First-principles data

When Ir4Co (R-3m) is calculated with N12, the volume is 13.5 Å³/atom.
We ran r2SCAN shifted to the HSE06 gap on GeS (Fddd, orthorhombic) and found that its refractive index at long wavelengths is 3.70, its electronic permittivity is 13.7, its refractive index at 589 nm is 4.67, its birefringence at long wavelengths is 0.902, its birefringence at 589 nm is 2.234 and its onset of direct absorption at 1 per μm is 1.44 eV. In the lab, GeS (Pnma) shows a refractive index of 3.5 (single crystal, 298 K, zero-frequency limit, electronic part only) and an electronic permittivity of 14.8 (along c).
When ordered CdTe0.2Se0.8 (P3m1, trigonal) is calculated with HSE06 + spin-orbit coupling, the undoped conductivity over relaxation time (a, 300 K) is 1.2e-05 ×10¹⁸ per Ω m s, the undoped conductivity over relaxation time (a, 600 K) is 0.0078 ×10¹⁸ per Ω m s and the undoped conductivity over relaxation time (a, 900 K) is 0.085 ×10¹⁸ per Ω m s.
We ran r2SCAN+rVV10 shifted to the HSE06 gap on BaZnS2 (Pnma, orthorhombic) and found that its refractive index at 589 nm (along a) is 2.28, its refractive index at 589 nm (along b) is 2.32 and its refractive index at 589 nm (along c) is 2.27.
We ran rVV10 on Ir4S3OCl4 (P3m1) (remark: doubtful: the cell and its end members may not have kept one structure) and found that its energy of mixing from IrSCl and IrOCl in the P3m1 structure is 9.169 meV/atom.
When CoPt4 (I4/mmm, tetragonal) (alternating spin-up and spin-down (001) planes) is calculated with LDA+SOC, the net moment is 0.00 μB/atom.
When Ca2PBr (R-3m, rhombohedral) is calculated with r2SCAN+rVV10, the mean electron mass is 0.48 m_e.
When C14H14Cl4O (P-1, triclinic) is calculated with r2SCAN+rVV10, the energy above hull is 161 meV/atom, the cohesive energy is 4.69 eV/atom and the density is 1.75 g/cm³.
When TeO2 (P2_12_12_1, orthorhombic) is calculated with the Bethe-Salpeter equation for an X-ray absorption spectrum (on r2SCAN's bands), the cross-section at the first peak of the O K edge by the Bethe-Salpeter equation is 2.63 Mb.
When Y2Pd3GaAl4 (P-4m2, tetragonal) is calculated with r2SCAN, the volume is 18.5 Å³/atom.
We ran the study of adsorption in HSE06+D4 (starting from r2SCAN+rVV10's structures) on the (0001) surface plane of AgBiP2Se6 (R-3, rhombohedral) and found that its adsorption energy of H by HSE06+D4 is 1.26 eV.
When LaAu4Al (Cmmm, orthorhombic) is calculated with r2SCAN, the width of hyperbolic range is 0.00 eV and the mean interband ε2 from 800 to 2500 nm is 35.
When AlB2P2As (I-4m2, tetragonal) (+2% biaxial strain parallel to (001)) is calculated with GW (G₀W₀@r2SCAN), the calculated smallest direct gap is 1.530 eV.
When La2Sn (I4/mmm) is calculated with r2SCAN, the field gradient Vzz (La) is 15.1 ×10²¹ V/m², the field gradient's asymmetry (La) is 0.00, the quadrupole coupling size (La) is 75.5 MHz and the highest NQR line (La) is 16.2 MHz.
When FeNiHf2O6 (R3, rhombohedral) is calculated with SevenNet-0 (machine-learned potential), the elastic constant C44 is 22.01 GPa, the Poisson's ratio (Hill average) is 0.393, the longitudinal speed of sound in a polycrystal is 4.530 km/s, the transverse speed of sound in a polycrystal is 1.901 km/s and the elastic Debye temperature is 280.6 K.
When Ni at the Ir position (NiIr) in Sr2CaLaIr (P4/mmm, tetragonal) (site fraction 1/6) is calculated with vdW-DF-C09, the density of states within about 0.4 eV of the Fermi level is 0.758 states/eV per atom.
When holes in tetragonal YOF (P4/nmm) is calculated with HSE06 + spin-orbit coupling, the highest power factor over relaxation time (300 K) is 50 ×10¹⁰ W/(m K² s), the highest power factor over relaxation time (600 K) is 82 ×10¹⁰ W/(m K² s) and the highest power factor over relaxation time (900 K) is 97 ×10¹⁰ W/(m K² s).
We ran r2SCAN on beta-SrCN2 and found that its energy of formation is -0.98 eV/atom. In the lab, SrCN2 (phase not stated) shows a formation enthalpy of -72.5 kcal/mol (298 K).
When LaGaSnGe (Pmmm, orthorhombic) is calculated with r2SCAN, the unscreened plasma energy of free electrons is 6.34 eV, the least unscreened plasma energy over polarisations is 5.57 eV, the lowest plasmon is 14.07 eV, the plasmonic quality −ε1/ε2 at 633 nm is 0.92, the sunlight absorbed by an opaque piece is 25 % and the daylight through a 10 nm film is 20 %.
When ordered In0.5Al0.5P0.75Sb0.25 (Cm, monoclinic) (in the Ga2Al2P3Sb lattice) is calculated with HSE06, the elastic Debye temperature is 331.6 K.
We ran r2SCAN on Y2ScRu2 (Immm, orthorhombic) and found that its plasma frequency is 3.51 eV, its rms Fermi velocity is 3.90 ×10⁵ m/s, its resistivity times mean free path is 17.3 ×10⁻¹⁶ Ω m², its lowest plasma frequency is 3.22 eV, its highest plasma frequency is 3.95 eV and its resistivity times mean free path along best axis is 16.2 ×10⁻¹⁶ Ω m².
When SnPbAuCl7 (P1, triclinic) is calculated with PBEsol, the lowest optical phonon at the zone centre (negative if imaginary) is 33.82 cm⁻¹.
When stibnite Sb2S3 (Pnma) is calculated with r2SCAN+rVV10, the static permittivity is 65.3. Measurements on it find a static permittivity of 15 (stibnite, in the basal plane, 298 K, at 1 kHz).
When SrCoSc2S6 (Pnma, orthorhombic) is calculated with r2SCAN, the largest atomic moment is 0.34 μB, the magnetisation is 0.05 T, the size of the spin polarisation at Fermi level is 48 % and the lead of parallel spins over the best other order is 8 meV per magnetic atom.